Computed values

- HfS<sub>8</sub>SnTi<sub>2</sub> in #156: DFT-LDA (remark: doubtful: the gap is so narrow that the bands may be inverted) conduction-band effective mass 0.79 m₀
- In<sub>3</sub>O<sub>12</sub>RbTa<sub>3</sub>W in #166: r2SCAN meta-GGA total magnetic moment per atom 0.00 μB/atom
- GeSb<sub>2</sub>Zn in #160: r2SCAN+D4 volume per atom 28.3 Å³/atom
- GaN, S<sub>N</sub>–N<sub>i</sub> pair: HSE06 hybrid DFT binding energy of the complex (energy released on pairing) for E<sub>F</sub> = E<sub>v</sub> + E<sub>g</sub>/2 -0.73 eV, binding energy of the complex (energy released on pairing) for n-type limit, E<sub>F</sub> = E<sub>c</sub> 0.67 eV, binding energy of the complex (energy released on pairing) for neutral pair from neutral constituents 1.27 eV
- CaCoGe in #129, pressurized to 9 GPa: SevenNet-l3i5 (machine-learned potential) volume per atom 17.1 Å³/atom
- Ba4Ga2O7 in P21/c, Cl on O's site, site 4e at 0.01 0.66 0.18: HSE06 hybrid DFT trap level E<sub>t</sub> − E<sub>v</sub> (+/−) 4.19 eV, trap depth E<sub>c</sub> − E<sub>t</sub> (+/−) 0.86 eV
- y-O<sub>7</sub>Si<sub>2</sub>Y<sub>2</sub>: r2SCAN meta-GGA avg. Bader vol. (Y) 12.7 Å³, avg. Bader vol. (Si) 2.8 Å³, avg. Bader vol. (O) 16.1 Å³
- CuAl2S4 in I-42m: r2SCAN meta-GGA 3d orbital population per Cu atom (occupied states) 9.5, centre of gravity of the occupied Cu 3d states with respect to the Fermi energy -2.11 eV, 3p orbital population per Al atom (occupied states) 1.6, 3p orbital population per S atom (occupied states) 4.7, centre of gravity of the occupied S 3p states with respect to the Fermi energy -2.88 eV
- bilayer with Mo<sub>x</sub>W<sub>1−x</sub>Te<sub>2</sub> (x = 0.75) on top of PtSe<sub>2</sub>: r2SCAN+rVV10 interlayer binding energy per unit area 16.16 meV/Å², interlayer spacing 3.656 Å, dipole-induced potential step at the interface -0.19 eV
- Co<sub>2</sub>Ni<sub>8</sub>Pt in #12: r2SCAN meta-GGA volume per atom 11.0 Å³/atom
- Al<sub>3</sub>La<sub>2</sub>Zn in #69: r2SCAN meta-GGA 5d orbital population per La atom (occupied states) 2.4, centre of gravity of the occupied La 5d states with respect to the Fermi energy -1.70 eV, 4f orbital population per La atom (occupied states) 0.1, centre of gravity of the occupied La 4f states with respect to the Fermi energy -1.36 eV, 3d orbital population per Zn atom (occupied states) 9.9, centre of gravity of the occupied Zn 3d states with respect to the Fermi energy -7.28 eV
- Co<sub>2</sub>La<sub>2</sub>NiPt in #44: PBEsol+DMFT largest lasting magnetic moment of any d shell in the paramagnetic regime 0.595 Bohr magnetons, maximum short-time (τ = 0) d-shell moment 1.550 Bohr magnetons, QP mass enhancement 1.974
- xenotime O<sub>4</sub>PY: HSE06+D3 (remark: without LO-TO splitting) top zone-centre optical mode 1090 1/cm; vs expt.: highest zone-centre phonon 1058 cm⁻¹ (Raman)
- Cr<sub>3</sub>V in #123: r2SCAN meta-GGA saturation magnetic polarisation J<sub>s</sub> 0.12 T, Fermi-level spin polarization -58 %
- Cl<sub>6</sub>CsRb<sub>2</sub>Tl in #148: r2SCAN+rVV10 formation energy -1.78 eV per atom
- Nb<sub>2</sub>Se(100)/Cu(100) junction, coincidence cell 3: r2SCAN+rVV10 interface separation energy 2.33 J/m², shortest interatomic distance across the interface 2.38 Å, interfacial contact potential -0.603 eV